First-principles data

r2SCAN+rVV10 run on non-crystalline Te0.72In0.16P0.12 (remark: a learned potential made the glass; this method failed its lab check; its conductivities tend to be low) finished: Allen-Feldman thermal conductivity (600 K) = 0.131 W/(m K)
DFT (r2SCAN) run on W4Ni2C (space group Fd-3m) (remark: metallic, and in good metals electrons carry most of the heat) finished: bulk over shear modulus = 2.13, longitudinal sound speed = 5.76 km/s, transverse sound speed = 3.09 km/s, mean sound speed = 3.45 km/s, Debye temperature = 441 K, minimum lattice thermal conductivity = 1.2 W/(m K)
r2SCAN with HSE06 band edges run on KNaO5SmTa (space group P4/nmm), samarium-site magnesium, in the growth that favours it most finished: formation energy with Fermi level at valence band top (charge +1) = 1.76 eV, formation energy with Fermi level at valence band top (charge 0) = 2.88 eV, formation energy with Fermi level at valence band top (charge -1) = 3.82 eV
r2SCAN+rVV10 run on Pt0.95Mo0.05Se2 (space group P-3m1), random alloy finished: volume = 21.0 Å³/atom
DFT (r2SCAN) run on CuRhS2 (space group P21/m) finished: hole mass (at 5° from c) = 1.1 m_e, hole mass (along b) = 1.9 m_e, hole mass (at 5° from the normal to the bc plane) = 2.8 m_e
hybrid DFT (HSE06) run on NiSeO2 (space group P1) finished: calculated least direct gap = 2.40 eV
DFT-PBEsol run on CrCu2O4Sc (space group P2/m), on the lattice of Cu2CrGaO4 finished: net moment = 0.00 μB/atom
PBEsol with spin–orbit coupling run on Zr5ZnSb3 (space group P63/mcm) finished: plasma energy (a) = 2.3 eV, plasma energy (c) = 2.7 eV
r2SCAN+U+rVV10 run on Cl6In2KTi (space group P-1) finished: electron mass (at 5° from b) = 2.9 m_e, electron mass (at 23° from the normal to the ab plane) = 5.3 m_e, electron mass (at 8° from the normal to the bc plane) = 9.7 m_e
r2SCAN+rVV10 run on CsPaTe2 (space group R-3m) finished: energy of formation = -1.16 eV/atom
DFT-PBEsol run on Al3Zr5 (space group I4/mcm), -0.75% uniaxial strain along [001] (remark: doubtful: the average over energy may be far from the value at the Fermi level itself, and can even change the other way) finished: density of states within about 0.4 eV of the Fermi level = 1.096 states/eV per atom
DFT (r2SCAN) run on Ca2P2Se6 (space group P21/c), (010) surface plane, Se-terminated, with Se and CaP beneath finished: surface energy = 0.30 J/m2
PBEsol+U run on CuO7P2Zn (space group P1) finished: largest spin moment on one atom = 0.759 μB
r2SCAN+rVV10 run on Ba2S3Zn (space group Pnma), at 600 K finished: frequency below which heat is carried (50%) = 37 cm-1, frequency below which heat is carried (90%) = 88 cm-1
DFT (r2SCAN) run on F6K3Pd (space group P21/c) finished: nearest neighbours (Pd–F) = 1.96 Å, nearest neighbours (K–F) = 2.53 Å
DFT (r2SCAN) run on HfZrZn2 (space group P4/mmm) finished: bulk modulus = 120 GPa
DFT (r2SCAN) run on Co2CuLa2 (space group Immm) finished: resistivity times mean free path along worst axis = 30.5 ×10⁻¹⁶ Ω m²
r2SCAN+rVV10 run on non-crystalline silicon yttrium oxynitride (Y/(Si+Y) = 0.29, N/(N+O) = 0.39) (remark: a learned potential made the glass) finished: harmonic heat capacity (500 K) = 0.745 J/(g K), harmonic heat capacity (600 K) = 0.789 J/(g K)
HISS run on Cs2HfLi2Se4 (space group C222), cesium-site barium, 1 in 8 finished: calculated widest gap near the Fermi level = 3.035 eV, calculated gap between filled and empty levels = 0.600 eV, net spin moment of the cell = 1 μB, largest spin moment on one atom = 0.173 μB
DFT (r2SCAN) run on TiV4Mn (space group C2/m) finished: electrons per atom (filled shells, Ti 3d) = 3.0, band centre from the Fermi level (filled shells, Ti 3d) = -1.59 eV, electrons per atom (filled shells, V 3d) = 4.0, band centre from the Fermi level (filled shells, V 3d) = -1.29 eV, electrons per atom (filled shells, Mn 3d) = 5.8, band centre from the Fermi level (filled shells, Mn 3d) = -2.09 eV
r2SCAN+U run on triplite (manganese(II) phosphate fluoride) finished: rms displacement along one axis at 298 K (Mn) = 0.091 Å, rms displacement along one axis at 298 K (P) = 0.070 Å, rms displacement along one axis at 298 K (O) = 0.096 Å, rms displacement along one axis at 298 K (F) = 0.130 Å
hybrid DFT (HSE06) run on Lu6SeO12 (space group R-3) finished: calculated least direct gap = 3.73 eV, calculated band gap with spin-orbit coupling = 3.62 eV, calculated least direct gap with spin-orbit coupling = 3.70 eV
r2SCAN+rVV10 run on Mo3S8W (space group Pmmn) finished: lattice thermal conductivity in its best direction at 300 K by the Boltzmann equation in r2SCAN = 69.81 W/(m K)
r2SCAN+U run on F7VY (space group P21/c) finished: site moments (V) = 0.77 μB
r2SCAN+rVV10 run on Ag2CuSbSe4 (space group I-42m) finished: bulk modulus = 57 GPa
DFT (r2SCAN) run on Al5Ni3Zr2 (space group Cmc21) finished: volume = 15.1 Å³/atom
DFT (r2SCAN) run on GaIn3N4 (space group Cm), at 600 K finished: median free path (heat carriers) = 93 nm, median speed (heat carriers) = 2.7 km/s, median lifetime (heat carriers) = 32 ps
DFT (r2SCAN) run on dilithium peroxide (space group P42/mnm), at 3 GPa (remark: without LO-TO splitting) finished: top optical phonon = 882 cm-1; vs measured: LiO (P63/mmc) at ambient pressure: highest zone-centre phonon = 790 cm⁻¹ (powder, Raman)
DFT (r2SCAN) run on Fe3Ge2V2 (space group R3m), at 600 K finished: frequency below which heat is carried in 100 nm grains (50%) = 125 cm-1, frequency below which heat is carried in 100 nm grains (90%) = 267 cm-1
DFT (r2SCAN) run on ScPd2Al4 (space group Pnma) finished: states at the Fermi level = 0.40 per eV per atom
DFT (r2SCAN) run on Cr3Hf2Mn (space group R-3m), +1.2% uniaxial strain along [11-20] finished: volume = 14.5 Å³/atom
r2SCAN with HSE06 band edges run on GeO6Se2 (space group Pa-3), oxygen-site sulfur (remark: further charges may be stable) finished: unpaired electrons (charge +4) = 0.00, unpaired electrons (charge +2) = 0.00, unpaired electrons (charge +1) = 1, unpaired electrons (charge 0) = 0.00, unpaired electrons (charge -1) = 1, unpaired electrons (charge -2) = 0.00